First-principles data

formula & space group & system & lab value & theory & remark & result \\
\hline
MgBeGa & Pnma & - & - & DFT (r2SCAN) & - & magnetic moment 0.00 μB per atom \\
chalcopyrite copper gallium sulfide & - & sulfur-on-gallium antisite, optimal growth conditions for forming the defect & - & r2SCAN with HSE06 band edges & - & formation energy with Fermi level at valence band top (charge -1) 3.20 eV; formation energy with Fermi level at valence band top (charge -3) 6.88 eV \\
Ba$_{2}$MnTeO$_{6}$ & Fm-3m & under biaxial strain of +0.75% in the (001) plane & unstrained Ba2MnTeO6 (Fm-3m): ordered moment 4.34 μB (for Mn, 2.1 K, neutron powder diffraction) & DFT-PBEsol & not the ground state & largest spin moment on one atom 4.071 μB; energy relative to the unstrained cell 0.660 meV/atom; mean in-plane stress, positive in tension 1.205 GPa \\
ThMgIr$_{2}$H$_{6}$ & R-3m & - & - & r2SCAN shifted to the HSE06 gap & - & refractive index at long wavelengths 3.57; electronic permittivity 12.8; refractive index at 589 nm 4.82; birefringence at long wavelengths 0.102; birefringence at 589 nm 0.682; onset of direct absorption at 1 per μm 1.94 eV \\
YB$_{2}$C$_{2}$ & P4/mbm & - & - & DFT (r2SCAN) & - & elastic constant (C11) 526 GPa; elastic constant (C12) 214 GPa; elastic constant (C13) 39.3 GPa; elastic constant (C33) 235 GPa; elastic constant (C44) 92.6 GPa; elastic constant (C66) 182 GPa \\
NiTi$_{3}$V$_{2}$(PO$_{4}$)$_{6}$ & R3 & at 600 kelvin & - & r2SCAN+U & - & lattice thermal conductivity 2.4 W/(m K); isotopically pure lattice thermal conductivity 2.4 W/(m K); lattice thermal conductivity in 100 nm grains 2.1 W/(m K); lattice thermal diffusivity 0.80 mm²/s; isochoric heat capacity 2.95 MJ/(m³ K); heat capacity weighted anharmonic linewidth percent of frequency 4.6 \\
TaTi$_{2}$SiC$_{4}$ & P3m1 & under 4.5 GPa pressure & - & DFT-PBEsol & - & lowest optical phonon at the zone centre (negative if imaginary) 91.14 cm⁻¹ \\
Y$_{2}$VZnN & P4/mmm & - & - & DFT (r2SCAN) & metallic, and in good metals electrons carry most of the heat & bulk over shear modulus 1.50; longitudinal sound speed 5.96 km/s; transverse sound speed 3.55 km/s; mean sound speed 3.93 km/s; Debye temperature 441 K; minimum lattice thermal conductivity 1.0 W/(m K) \\
Tl$_{2}$PbTa$_{2}$O$_{7}$ & I4/mmm & - & - & hybrid DFT (HSE06) & - & calculated band gap 3.02 eV \\
yttrium niobate & P2/c & under 7.5 GPa pressure & YNbO4 (C2/c) at ambient pressure: volume 12.22 Å³/atom (diffraction) & r2SCAN+D3(BJ) & - & volume 11.6 Å³ per atom \\
CaMg$_{2}$Ag$_{4}$Zn & R-3m & - & - & DFT (r2SCAN) & - & volume 19.9 Å³ per atom \\
GdCuCd$_{7}$Zn$_{7}$Te$_{8}$Se$_{8}$(010) surface & Cm & - & - & r2SCAN+rVV10 & - & surface energy 0.55 J/m² \\
Cs$_{2}$RbF$_{3}$ & Immm & - & - & r2SCAN shifted to the HSE06 gap & - & refractive index at 589 nm (along a) 1.51; refractive index at 589 nm (along b) 1.51; refractive index at 589 nm (along c) 1.50 \\
LaY$_{15}$O$_{24}$ & C2 & - & - & DFT (r2SCAN) & - & elastic constant (C11) 234 GPa; elastic constant (C12) 109 GPa; elastic constant (C13) 91.2 GPa; elastic constant (C22) 218 GPa; elastic constant (C23) 112 GPa; elastic constant (C33) 237 GPa \\
NaYbFeO$_{3}$ & C2/m & - & - & hybrid DFT (HSE06) & - & calculated least direct gap 2.16 eV \\
Ca2PdO4 & Pbam & - & - & DFT (r2SCAN) & - & rms displacement along one axis at 298 K (Ca) 0.076 Å; rms displacement along one axis at 298 K (Pd) 0.055 Å; rms displacement along one axis at 298 K (O) 0.075 Å \\
Zr2MoIn & Fm-3m & (110) surface & - & DFT (r2SCAN) & on (110), with the saddle 0.63 eV below the gas & barrier to splitting gaseous NH3 in r2SCAN 0.00 eV \\
La$_{2}$Sb$_{2}$O$_{7}$ & P1 & - & - & DFT (r2SCAN) & - & electrons per atom (filled shells, Sb 5p) 1.3; band centre from the valence band top (filled shells, Sb 5p) -4.50 eV; electrons per atom (filled shells, O 2p) 4.9; band centre from the valence band top (filled shells, O 2p) -2.78 eV \\
tetragonal Nb$_{3}$Si(120) with a hexagonal Hf(10-10) overlayer & - & - & - & r2SCAN+rVV10 & - & work of separation 4.41 J/m²; shortest distance across 2.64 Å; contact potential -0.29 eV \\
NiRh$_{4}$Cu & P4/mmm & - & - & r2SCAN + spin-orbit coupling & - & spin magnetisation 0.39 T \\
CsYbS$_{2}$ & P6$_{3}$/mmc & - & - & r2SCAN+rVV10 & - & nearest neighbours (Yb–S) 2.73 Å; nearest neighbours (Cs–S) 3.45 Å \\
Mg$_{3}$MoO$_{6}$ & R-3 & at 300 kelvin & - & DFT (r2SCAN) & - & median free path (heat carriers) 21 nm; median speed (heat carriers) 3.9 km/s; median lifetime (heat carriers) 4.2 ps \\
Ba$_{2}$Pb$_{3}$O$_{8}$ & C2/m & - & - & DFT (r2SCAN) & - & elastic constant (C11) 116 GPa; elastic constant (C12) 50.1 GPa; elastic constant (C13) 65.6 GPa; elastic constant (C22) 144 GPa; elastic constant (C23) 86.6 GPa; elastic constant (C33) 136 GPa \\
ZnCoPdO$_{4}$ & Imma & at 600 kelvin & - & r2SCAN+U & - & median free path (heat carriers) 54 nm; median speed (heat carriers) 3.1 km/s; median lifetime (heat carriers) 15 ps \\